formula	space group	case	theory	remark	result	measured
hexagonal osmium monoboride	-	-	r2SCAN+rVV10	-	density 16.27 g/cm³; energy above competing phases -34 meV/atom; cohesive energy 7.71 eV/atom; states at Fermi level 0.24 per eV per atom	-
rock salt silver monochloride	Fm-3m, no. 225	-	AFQMC on cohesion (against r2SCAN)	-	correction by AFQMC to the cohesive energy 0.06 eV per atom	-
K₂PdP₂	Cmcm, no. 63	-	an optimally tuned hybrid with spin-orbit coupling	-	calculated band gap 1.92 eV	-
selenious anhydride	Ama2, no. 40	-	r2SCAN+rVV10	-	calculated band gap 3.86 eV	-
aurous iodide	P4₂/ncm, no. 138	-	r2SCAN+rVV10	-	exfoliation energy 16.9 meV/Å²; exfoliation energy without the dispersion term 4.0 meV/Å²	-
Ba₂SnS₄	Ama2, no. 40	-	PBE	-	formation energy -1.45 eV/atom	-
Ag17Te2	P-1	-	r2SCAN+rVV10	-	shear modulus 24 GPa; Young's modulus 65 GPa	-
ordered In₀.₂₅Al₀.₇₅As	I-42m, no. 121	-	r2SCAN+rVV10	-	density 4.30 g/cm³; energy above competing phases 3 meV/atom; cohesive energy 3.81 eV/atom	-
ScCuSn	P6₃mc, no. 186	-	r²SCAN	-	bulk modulus 93 GPa	-
Sn₂TeO₇	P-1, no. 2	-	r2SCAN+rVV10	-	density 6.79 g/cm³; energy above competing phases 42 meV/atom; cohesive energy 4.47 eV/atom	-
(11-20)-oriented Cd₂ZnS₃ surface	P3m1, no. 156	thickness t = 4.1 Å	GLLB-SC	-	calculated smallest direct gap 4.048 eV	-
W3MoSi8	Immm	(010) surface, 7.9 Å film	PBE	-	surface energy 2.40 J/m2	-
Ca₂Si₂I	P6₃/mmc, no. 194	-	r2SCAN+rVV10	-	density 3.50 g/cm³; energy above competing phases 83 meV/atom; cohesive energy 3.96 eV/atom; states at Fermi level 0.35 per eV per atom	-
Ti₂ReO₆	P4₂/mnm, no. 136	-	r²SCAN	the magnetic order is undecided	largest atomic moment 0.53 μB; magnetisation 0.00 T; size of the spin polarisation at Fermi level 0.0 %; lead of parallel spins over the best other order -4 meV per magnetic atom	-
Os₂PtBe	P4mm, no. 99	-	r²SCAN	-	formation energy -0.24 eV/atom	-
post-perovskite calcium ruthenium trioxide	-	-	PBEsol	-	shear modulus (Hill average) 86.29 GPa; Young's modulus (Hill average) 222.8 GPa; Poisson's ratio (Hill average) 0.291; longitudinal speed of sound in a polycrystal 7.128 km/s; transverse speed of sound in a polycrystal 3.869 km/s; elastic Debye temperature 579.7 K	Debye temperature = 607 K (polycrystal, calorimetric, low-temperature heat capacity)
Cu₃PSe₂S₂	Pmn2₁, no. 31	-	r2SCANh	-	volume 18.7 Å³/atom	-
Th(SO₄)₂	I-4m2, no. 119	-	r²SCAN	-	magnetic moment 0.00 μB/atom	-
CaMn₂SnBi	P3m1, no. 156	-	r²SCAN	-	magnetic moment 0.08 μB/atom	-
ordered Ba₀.₅Sr₀.₅Pt	Pmma, no. 51	-	phonons alone in PBEsol, at 300 K	-	mean free path of electrons at 300 K 14.9 nm	-
Li3ClF6	Cmmm	-	HSE06	-	electronic permittivity 2.10; lowest optical vibration at Γ -36 cm⁻¹; highest vibration at Γ, with the longitudinal shift 770 cm⁻¹	-
cubic gallium monophosphide	-	biaxial ε∥ = -1%, (111) plane	GW (G0W0 from PBEsol)	-	calculated band gap 1.98 eV	unstrained GaP (F-43m): band gap = 2.26 eV (approximate)
RbNbB₂O₆	Pmn2₁, no. 31	-	r2SCAN, static, by perturbation theory	-	powder-averaged static d 0.71 pm/V; largest static d for like polarisations 1.09 pm/V	-
ThPtPb	F-43m, no. 216	-	HSE06	-	calculated least direct gap 0.51 eV	-
zinc-blende AlP	F-43m	-	PBEsol on HSE06 bands + SOC	-	electron mobility at 300 K (mean over directions) 524.0 cm²/(V s); hole mobility at 300 K (mean over directions) 97.24 cm²/(V s)	electron mobility = 80 cm²/(V s) (zincblende, 300 K, high purity)
GaSb containing 10^17.3 Be atoms/cm³, grown at 500 °C and anion richness 0.7 (0 = anion-poor, 1 = anion-rich)	-	-	r2SCAN	-	log10 of the holes per cm³ 17.47; log10 of the solubility per cm³ 20.36; supersaturation -0.851 eV	-
LiNiSe₂	P-3m1, no. 164	-	r2SCAN+rVV10	-	calculated band gap 0.00 eV	-
antiperovskite Ti₃InC	Pm-3m, no. 221	-	LDA	-	volume 14.4 Å³/atom	-
B2 HfRu	-	-	PET-OMAD-S (machine-learned potential)	-	bulk modulus 196 GPa	-
LiAl₂	I4/mmm, no. 139	wavelength: 633, thickness: 10	PBEsol, for the best-conducting or the mean polarisation	above a zero of ε1 at 1.50 eV that is too damped to count	energy of the lowest plasmon for the best-conducting or the mean polarisation 13.63 eV	-
chalcopyrite AgGaS2	I-42d	-	vdW-DF3-opt2	-	magnetic moment 0.00 μB/atom	-
CrRhP	P-62m, no. 189	-	PBE	-	density 7.71 g/cm³; energy above competing phases 59 meV/atom; cohesive energy 4.98 eV/atom; states at Fermi level 0.65 per eV per atom	-